## C₂₆H₂₆Br₂N₂O₃ [P-1, #2]
HISS+SOC results
computed band gap Eg: 1.7 eV

## Ba₈BiSb₃At₄ [R-3m, #166]
r2SCAN+rVV10 results
computed band gap Eg: 1.2 eV

## NiAs-type VP [P63/mmc]
optB86b-vdW results
computed band gap Eg: 0.0 eV

## NiThF₆ [Fm-3m, #225]
HSE results
computed band gap Eg: 6.7 eV

## SrNiF₆ [R-3m, #166]
r²SCAN results
computed band gap Eg: 2.1 eV

## ordered Mg₀.₂₅Hg₀.₂₅Zn₀.₅Se [P3m1, #156]
ωB97X results
computed band gap Eg: 5.5 eV

## BaTiSe₃ [I4/mcm, #140], constrained to the BaZrSe₃ lattice
HSE results
computed band gap Eg: 0.6 eV
experiment: unstrained BaTiSe3 (P31c): band gap = 0.2 eV (lowest absorption edge in polarised infrared transmission)

## MgGa2Te4 [I-4]
HSE results
computed band gap Eg: 2.2 eV